crystal & space group & case & functional & remark & result & experimental value \\
\hline
CeFeF6 & Fm-3m & - & r²SCAN+U & - & magnetization M 0.75 μB per atom & - \\
In5Sn2Bi4 & P2/m & - & r²SCAN+rVV10 & - & nearest-neighbour In–Sn distance 2.93 Å; distance between nearest indium atoms 2.94 Å; nearest-neighbour In–Bi distance 3.14 Å & - \\
SnO & Pbcm & - & r²SCAN+rVV10 & - & slope of E_g versus pressure -133 meV/GPa; calculated volumetric deformation potential of the energy gap 3.36 eV; calculated direct band gap deformation potential ∂E_g,dir/∂ln V 1.72 eV; modulus of hydrostatic compression 25.3 GPa & SnO (P4/nmm): bulk modulus 35 GPa (powder, energy-dispersive X-ray diffraction under pressure) \\
CdSbS2Br & C2/m & negative charge carriers (e⁻) & r²SCAN with spin–orbit coupling & - & Seebeck coefficient S at T = 300 K and doping concentration 1e+18 cm⁻³ -531 μV/K; Seebeck coefficient S at T = 300 K and doping concentration 1e+19 cm⁻³ -336 μV/K; Seebeck coefficient S at T = 300 K and doping concentration 1e+20 cm⁻³ -159 μV/K; Seebeck coefficient S at T = 300 K and doping concentration 1e+21 cm⁻³ -16 μV/K & - \\
Be3TeSe2 & Cc & - & DD-RSH-CAM with spin-orbit coupling & - & calculated minimum direct energy gap less the fundamental gap with the dielectric-dependent range-separated hybrid DD-RSH-CAM 0.34 eV & - \\
HfIrSi5 & P4/mmm & - & GGA-PBEsol & - & volume per atom 15.4 Å³ per atom & - \\
Cd8Hg2Te3SSe6 & Pm & - & HSE & doubtful: it includes the strain energy of another functional's geometry & mixing energy relative to Cd4HgS2Se3 and Cd4HgTe2Se3 in the R3m structure 2.803 meV atom⁻¹ & - \\
ReMoS3Te & P3m1 & - & r²SCAN+D3(BJ) & - & D_calc 7.318 g/cm³; average distance from each atom to its closest neighbor 2.450 Å; lattice constant a 3.199 Å; c 12.96 Å; mean Re-site bond distance (CN = 6) 2.565 Å & - \\
CsHgNO3Cl2 & P63/mmc & - & CAM-B3LYP & - & calculated band-gap energy 8.35 eV & band gap 3.1 eV \\
Nb4SnC2As & P-6m2 & - & r²SCAN & - & Nb 4d contribution to N(E_F) in states per eV per Nb atom 0.74; Sn 5s contribution to N(E_F) in states per eV per Sn atom 0.044; Sn 5p contribution to N(E_F) in states per eV per Sn atom 0.25; C 2p contribution to N(E_F) in states per eV per C atom 0.098; As 4s contribution to N(E_F) in states per eV per As atom 0.020; As 4p contribution to N(E_F) in states per eV per As atom 0.15 & - \\
NaCaBiO3 & C2/c & - & r²SCAN & - & E_above_hull 39 meV atom⁻¹; cohesive energy E_c 4.35 eV/atom; D_calc 6.18 g/cm³; ΔH_f (incl. SOC) -1.943 eV/atom & - \\
NbNiRhGa & I-4m2 & - & r²SCAN & - & unscreened Drude plasma energy 1.86 eV; lowest unscreened intraband plasma energy over electric-field directions 1.53 eV; lowest plasmon energy ħω_pl 15.97 eV; absorptance averaged over the solar spectrum in the opaque limit 44 %; VLT (10 nm film) 17 %; width of the hyperbolic region 0.00 eV & - \\
BaRuF5 & P21/c & - & HSE & - & calculated minimum direct energy gap 2.73 eV & - \\
Zr5Ge3 & P63/mcm & - & r²SCAN & - & C11 251 GPa; C12 95.8 GPa; C13 55.9 GPa; C33 243 GPa; C44 72.2 GPa & - \\
Sc4AgAuGa2 & R-3m & - & r²SCAN & - & C11 161 GPa; C12 65.6 GPa; C13 55.1 GPa; C33 171 GPa; C44 37.4 GPa; C14 -14.1 GPa & - \\
film of cubic MgAl2O4 (110) on cubic perovskite RbGeI3 (110) & - & - & r²SCAN+rVV10 & - & ideal work of separation (W_sep) 0.606 J/m2; shortest film–substrate distance 1.93 Å; interface dipole barrier -2.15 eV & - \\